First-principles data

orthorhombic MnCeNa₂S₄ in #74; hybrid DFT (HSE06); calculated energy gap: 1.37 eV
HfTaCo4 in F-43m; DFT (r2SCAN); calculated energy gap: 0.00 eV
orthorhombic Al₃CoNb₂ in #65; mBEEF; calculated energy gap: 0.00 eV
rhombohedral BaKOF in #160; hybrid DFT (HSE06); calculated energy gap: 4.66 eV
beta-cristobalite-type GeO2 in I-42d; hybrid DFT (HSE06); calculated energy gap: 5.86 eV [experiment: GeO2 (rutile, P42/mnm): band gap 4.68 eV (10 K, optical absorption)]
InBa₄O, film, in (001) orientation,, thickness ≈ 9 Å, indices referred to the ordered cell, Pb substituted for the outermost Ba; HSEsol; calculated energy gap: 0.00 eV
CaPtO3 in Cmcm; GW (G₀W₀@r2SCAN); calculated energy gap: 3.04 eV
monoclinic Nb₂Ta₂CaSrO₁₂ in #4; r2SCANh; calculated energy gap: 4.55 eV
orthorhombic CdCuRbSe₂ in #67; hybrid DFT (HSE06); calculated energy gap: 2.63 eV
PbGe2O6 in P-31m; r2SCAN+rVV10; calculated energy gap: 0.70 eV
monoclinic AlWO₄ in #12, -2% isotropic strain within the (001) plane; DFT-LDA; calculated energy gap: 1.00 eV
hexagonal Ga₃Ru₂NiSc₃ in #189; DFT (r2SCAN); calculated energy gap: 0.00 eV
tetragonal UCuBa₂O₆ in #139; hybrid DFT (HSE06); calculated energy gap: 3.15 eV
trigonal ordered Mg₀.₅Zn₀.₅O in #156; hybrid DFT (HSE06); calculated energy gap: 3.59 eV [experiment: Mg0.5Zn0.5O (alloy, P63mc): band gap 4.5 eV (film)]
hexagonal Ga₂Al₂BaO₇ in #176, at p = 4.5 GPa; RS-DDH; calculated energy gap: 7.25 eV
WFe6Al5 in Cmmm; DFT (r2SCAN); calculated energy gap: 0.00 eV